First-principles data

1. CdI2-type silicon disulfide: vdW-DF-cx (remark: without LO-TO splitting) highest Γ-point phonon frequency 566 cm-1 [experimental value: SiS2 (bulk chain structure of edge-sharing tetrahedra, Ibam): highest zone-centre phonon 630 cm⁻¹ (Raman)]
2. trigonal O8 P2 Pb1 Zr1 [P-3m1]: DFT-HSE06 (remark: without LO-TO splitting) highest Γ-point phonon frequency 1217 cm-1
3. trigonal Al4 Ga4 Se7 Te1 [P3m1]: rVV10 (remark: without LO-TO splitting) highest Γ-point phonon frequency 434 cm-1
4. rhombohedral Cl6 Sr1 Th1 [R-3]: DFT-PBEsol (remark: without LO-TO splitting) highest Γ-point phonon frequency 302 cm-1
5. monoclinic dicalcium silicate (Ca<sub>2</sub>SiO<sub>4</sub>) [P2<sub>1</sub>/m]: DFT-r2SCAN (remark: has imaginary modes; without LO-TO splitting) highest Γ-point phonon frequency 975 cm-1
6. monoclinic Br6 Ga1 Rh1 [C2]: rVV10 (remark: without LO-TO splitting) highest Γ-point phonon frequency 246 cm-1
7. cotunnite hafnium oxide [Pnma], -3% uniaxial strain along [010], other dimensions held: DFT-PBEsol (remark: without LO-TO splitting) highest Γ-point phonon frequency 715 cm-1 [experimental value: unstrained HfO2 (P21/c): highest zone-centre phonon 773 cm⁻¹ (Raman scattering)]
8. tetragonal Hf1 P4 Pt4 Ti2 [I-42m]: DFT-PBEsol (remark: without LO-TO splitting) highest Γ-point phonon frequency 366 cm-1
9. quaternary Heusler MnCoNiSn [F-43m]: PET-OMat-S (machine-learned potential) (remark: without LO-TO splitting) highest Γ-point phonon frequency 225 cm-1
10. tetragonal Ca1 Cd1 Ge1 [P4/nmm]: DFT-r2SCAN (remark: without LO-TO splitting) highest Γ-point phonon frequency 186 cm-1
11. cubic Au5 Lu1 [F-43m]: DFT-r2SCAN (remark: without LO-TO splitting) highest Γ-point phonon frequency 236 cm-1
12. tetragonal Ag1 Cu2 P1 Te4 [I-42m]: DFT-PBEsol (remark: without LO-TO splitting) highest Γ-point phonon frequency 299 cm-1